DFT results

B1 scandium monoantimonide, pressure: 1.5 GPa; DFT (PBEsol); lattice parameter a: 5.766 angstrom; crystallographic density D_x: 5.777 g/cc; ⟨d_NN⟩: 2.883 angstrom; shortest center-to-vertex distance in the Sc coordination polyhedron: 2.883 angstrom; largest Sc–ligand distance in the first coordination shell: 2.883 angstrom; relative volume change: -1.972 % [experiment: ScSb (rock-salt, Fm-3m) at ambient pressure: a = 5.86 Å]
nitrogen-doped CuGaS2 with a dopant concentration of 10^18.5 cm⁻³, annealed at 375 °C after growth at 950 °C, an anion share of 1, a copper share of 1 and a hydrogen partial pressure of 10^−1.5 bar; VASP (PBEsol) (remark: hydrogen from H2 or its compound with the anion, whichever gives it the lower chemical potential); log10 of the p-type carrier density in 1/cm³: 20.87; log10 of the compensating charge density in cm⁻³: 18.5
ordered Cs0.5Rb0.5Au in Fm-3m, No. 225; r²SCAN+rVV10; crystallographic density D_x: 7.29 g/cc; decomposition energy (negative if stable): 21 meV per atom; E_coh: 2.58 eV per atom
AgCu2S2 in P-421m; r²SCAN, for the best-conducting or the mean polarisation (remark: above a zero of ε1 at 0.46 eV that is too damped to count); first plasmon energy E_p (best-conducting or mean polarisation): 1.58 eV
uranyl molybdate in R3, No. 146; r2SCAN meta-GGA; total magnetic moment per atom: 0.00 μB/atom
In(OH)2F in Cc, No. 9; r²SCAN+rVV10; crystallographic density D_x: 4.73 g/cc; E_coh: 4.02 eV per atom
BaOs2O6 in P63/mcm; r2SCAN meta-GGA; computed smallest direct gap: 1.08 eV
SrCaSb in I4/mmm, No. 139, NSP calculation; r2SCAN meta-GGA; shear modulus of elasticity: 27 GPa; elastic modulus: 65 GPa
CsAsI4 in Cmcm, No. 63; DFT (PBE); crystallographic density D_x: 4.08 g/cc; decomposition energy (negative if stable): 44 meV per atom; E_coh: 2.14 eV per atom
Mg2Ni3Sn in P-3m1, No. 164; r2SCAN meta-GGA; crystallographic density D_x: 6.75 g/cc; decomposition energy (negative if stable): 18 meV per atom; E_coh: 3.63 eV per atom; N(E_F): 0.51 per eV per atom
CsCl-type VRu; r2SCAN meta-GGA; shear modulus of elasticity: 100 GPa; elastic modulus: 264 GPa
Ba3CdO4 in Pm-3m, No. 221; PET-OMAD-S (machine-learned potential); Debye characteristic temperature from elastic data: 316.1 K
ordered Mg2.5Cd1.5Ta2O9 in P3, No. 143; r²SCAN+rVV10; volume per atom: 11.5 Å³ per atom
NbMnGe in P-62m, No. 189; r2SCAN meta-GGA; crystallographic density D_x: 7.93 g/cc; decomposition energy (negative if stable): -58 meV per atom; E_coh: 4.95 eV per atom; N(E_F): 0.57 per eV per atom
Cu3Au-type NbIr3; DFT (PBE); bulk modulus B: 317 GPa
BP with 40% BAs, doped with 10^18.5 cm⁻³ Be, grown at 900 °C with anion share 0.25 and 10^−3 bar of hydrogen, annealed at 575 °C; VASP (PBEsol with hybrid band edges); log10 of the p-type carrier density in 1/cm³: 18.27; chemical-potential supersaturation: -0.154 eV
Y2InN3 in P-3m1; PBE+D3(BJ)-ATM; computed bandgap: 1.33 eV
NbSiAs in P4/nmm, No. 129, pressure: 4 GPa; DFT (PBEsol); computed bandgap: 0.00 eV [experiment: NbSiAs (P4/nmm) at ambient pressure: band gap 0 eV (a metal, no gap)]
CsLa2CuSe4 in Cmcm, No. 63; a learned potential, quasi-harmonic to first order, on a structure that the potential relaxed and DFT didn't; thermal expansion coefficient along the c axis at 300 K from a machine-learned potential: 17.3 ×10⁻⁶ K⁻¹
Sr4CaO(O2)4 in I4/mmm, No. 139; HSE06 hybrid DFT (remark: without LO-TO splitting); highest phonon wavenumber at q = 0 (without LO–TO splitting): 1024 cm^-1
Cs3W5S10F3 in P1, No. 1; r²SCAN+rVV10; volume per atom: 22.3 Å³ per atom
iron monoxide in C2/m, No. 12; r²SCAN+U; computed smallest direct gap: 1.77 eV
double perovskite Sr2InTaO6; DD-r²SCANH with spin-orbit coupling; DD-r²SCANH direct–fundamental gap difference E_g,dir − E_g: 0.11 eV
Li3EuBi2 in P-3m1, No. 164; the free ion's multiplets; effective paramagnetic moment μ_eff of the isolated f-electron ion at 300 K: 7.9 Bohr magnetons
Co4Si in P-3m1; r2SCAN meta-GGA; total magnetic moment per atom: 1.21 μB/atom
Ta5Ni4Os3 in P4/mmm; r2SCAN meta-GGA; crystallographic density D_x: 16.44 g/cc; E_coh: 7.21 eV per atom; N(E_F): 0.66 per eV per atom
NbZnAl2 in I4/mmm, No. 139; r2SCAN meta-GGA; heat of formation: -0.40 eV per atom
TiMoGe in Pnma, No. 62; r2SCAN meta-GGA; shear modulus of elasticity: 96 GPa; elastic modulus: 246 GPa
rock-salt magnesium telluride; PET-OMAD-S (machine-learned potential) (remark: without LO-TO splitting); highest phonon wavenumber at q = 0 (without LO–TO splitting): 154 cm^-1 [experiment: MgTe (phase not stated): zone-centre TO phonon 235 cm⁻¹ (300 K, Raman spectroscopy)]
ScSbO4 in Cmmm, No. 65; r2SCAN meta-GGA; computed bandgap: 2.35 eV
YCoO3 in Pnma; r²SCAN+U; bulk modulus B: 219 GPa
PaNi2Si2 in I4/mmm; r2SCAN meta-GGA; crystallographic density D_x: 9.09 g/cc; decomposition energy (negative if stable): -87 meV per atom; E_coh: 5.79 eV per atom; N(E_F): 0.46 per eV per atom